Computed values

Q: What does r²SCAN give for NaCu3F7 (No. 15)?
A: The isochoric specific heat at 298 K is 0.679 J/(g K).

Q: What does r²SCAN give for FeRuRh2 (No. 123)?
A: The resistivity times mean free path along worst axis is 24.7 ×10⁻¹⁶ Ω m².

Q: What does r²SCAN with HSE06 band edges give for the point defect Ge_As in Ti2RhIrAs2 (No. 6) (site 1b at 0.62 0.5 0.38, in the growth that favours it most)?
A: The formation energy with Fermi level at valence band top (charge 0) is 0.33 eV and the formation energy with Fermi level at valence band top (charge -1) is 0.35 eV.

Q: What does r²SCAN give for SnGe2Si (I-42d)?
A: The electron mass (in the ab plane) is 0.15 m_e and the electron mass (along c) is 0.19 m_e.

Task: estimate the LDA+SOC result for carbon tetraiodide (CI4) (No. 121).
Answer: mean electron mass 0.96 electron masses

Q: What does r²SCAN+U give for sodium nickel carbonophosphate (Na3Ni(CO3)(PO4)) (No. 11)?
A: The energy above hull is 0.0 meV/atom and the density is 3.18 g/cm³.

Q: What does r²SCAN+rVV10 shifted to the HSE06 gap give for KBeSbSe3 (No. 11)?
A: The calculated onset above band gap is 0.21 eV, the onset of direct absorption at 10 per μm is 2.65 eV, the direct absorption at 589 nm is 0.00 per μm and the efficiency of an ideal solar cell 0.5 μm thick by direct absorption is 15.1 %.

Q: What does r²SCAN+rVV10 give for P42/nmc HfO2(101) on P-3m1 Hf2N2S(0001)?
A: The work of separation is 2.94 J/m², the shortest distance across is 2.05 Å and the interface dipole is 0.18 eV.

Task: estimate the HISS result for MoFe3Si2 (P4/mmm) (+1.6% uniaxial strain along [001]).
Answer: density of states within about 0.2 eV of the Fermi level 0.251 states/eV per atom

Q: What does r²SCAN give for orthorhombic lanthanum indate (No. 62)?
A: The mean longitudinal polar phonon is 59 meV.

Task: estimate the r²SCAN+rVV10 result for TlYSe2 (No. 166).
Answer: mean on site force constant (Tl) 26 N/m, mean on site force constant (Y) 116 N/m and mean on site force constant (Se) 83 N/m

Task: estimate the r²SCAN result for Dy7O9F3 (10-10) (No. 146).
Answer: surface energy 1.22 J/m²

Q: What does HSE give for Sb substituting for Si in Nb3Si2 (P4/mbm) (1 in 12)?
A: The density of states within about 0.4 eV of the Fermi level is 0.456 states/eV per atom.

As measured, K2B4O7 (phase not stated) has a formation enthalpy of -796.9 kcal/mol, or -2.658 eV/atom (polycrystal, 298 K, solution calorimetry).
Q: What does BEEF-vdW give for potassium tetraborate (K2B4O7) (No. 2)?
A: The energy of formation is -2.38 eV per atom.

Q: What does r²SCAN give for the point defect Se_Br in ordered CsCl0.75Br0.25 (No. 221) (1 in 4)?
A: The lattice constant a is 7.097 Å, the mean distance from the doped site to its 6 nearest neighbours is 3.566 Å and the change in volume per atom is 0.193 %.

Q: What does r²SCAN give for ScZrCu (No. 107)?
A: The interband ε2 (0.5 eV) is 53, the interband ε2 (0.75 eV) is 50, the interband ε2 (1 eV) is 42, the interband ε2 (1.25 eV) is 36, the interband ε2 (1.5 eV) is 22 and the interband ε2 (2 eV) is 23.

Task: estimate the TM result for HfMoB4 (P6/mmm).
Answer: energy of formation -0.74 eV per atom

Q: What does r²SCAN give for SrPbGeO4 (No. 19) (at 600 K)?
A: The frequency below which heat is carried in 100 nm grains (50%) is 35 cm-1 and the frequency below which heat is carried in 100 nm grains (90%) is 218 cm-1.

Q: What does r²SCAN give for La2CoIr3Ge4 (No. 115)?
A: The states at the Fermi level is 0.55 per eV per atom.

Task: estimate the r²SCANh result for Mg24IrMo6ReN32 (No. 8).
Answer: volume 12.7 Å³ per atom

Q: What does r²SCAN+rVV10 shifted to the HSE06 gap give for Ba3InSe4Br (No. 140)?
A: The onset of direct absorption at 1 per μm is 3.61 eV, the calculated onset above band gap is 0.46 eV, the onset of direct absorption at 10 per μm is 3.86 eV, the direct absorption at 589 nm is 0.00 per μm and the efficiency of an ideal solar cell 0.5 μm thick by direct absorption is 0.8 %.

Q: What does r²SCAN + spin-orbit coupling give for Ca2GaGeP (No. 11) (remark: The undoped crystal's own electrons and holes change the coefficient by 10 μV/K or more up to 10¹⁹ per cm³ at 300 K, up to 10¹⁹ at 600 K and up to 10²⁰ at 900 K, and the second set's often at heavier doping and lower temperature too. Those values hang on the gap, and on giving electrons and holes the same relaxation time. r2SCAN usually makes a gap too narrow. HSE06 gives these bands a gap of 0.34 eV)?
A: The undoped conductivity over relaxation time (300 K) is 0.63 ×10¹⁸ per Ω m s, the undoped conductivity over relaxation time (600 K) is 3.3 ×10¹⁸ per Ω m s and the undoped conductivity over relaxation time (900 K) is 7.2 ×10¹⁸ per Ω m s.

Task: estimate the r²SCAN+rVV10 result for C18H24N6O6S2 (P-1).
Answer: energy above hull 139 meV/atom, cohesive energy 4.75 eV/atom and density 1.50 g/cm³

Q: What does r²SCAN+rVV10 give for C20H12FIO2S (P-1)?
A: The energy above hull is 267 meV/atom, the cohesive energy is 5.29 eV/atom, the density is 1.86 g/cm³ and the formation energy with spin-orbit coupling is -0.066 eV/atom.

Task: estimate the r²SCAN result for Y5Au (No. 12).
Answer: states at the Fermi level 0.91 per eV per atom

Task: estimate the r²SCAN+U result for MgNiP2O7 (No. 2).
Answer: bulk modulus 120 GPa

Task: estimate the r²SCAN result for Ta4Au2CN (No. 164).
Answer: electrons per atom (filled shells, N 2p) 4.0 and band centre from the Fermi level (filled shells, N 2p) -7.35 eV

Task: estimate the r²SCAN result for a-Si0.67Ta0.24Y0.09O1.56N0.34 (remark: a learned potential made the glass).
Answer: calculated gap with tail states 2.856 eV

Task: estimate the HSEsol result for In4RhCu (No. 97).
Answer: volume 19.0 Å³ per atom

As measured, CaTeO4 (Pna21) has a volume of 16.87 Å³/atom (293 K, diffraction).
Q: What does r²SCAN give for calcium tellurate (CaTeO4) (No. 60)?
A: The volume is 13.8 Å³ per atom.

Q: What does PBEsol + spin-orbit coupling give for Sr2MgAu4Al3 (No. 115)?
A: The superconducting gap is 0.17 meV, the gap spread is 56 %, the London penetration depth is 58 nm, the coherence length is 390 nm, the Sommerfeld coefficient with phonon enhancement is 21 mJ/(K² mol of formula units) and the states of both spins at Fermi level is 0.54 per eV per atom.

When Ca2Ta2O7 (monoclinic weberite polytype) is measured, the static permittivity is 22.6 (ceramic, microwave frequency, corrected for porosity).
Task: estimate the r²SCAN result for Ca2Ta2O7 (C2/m).
Answer: static permittivity 9.3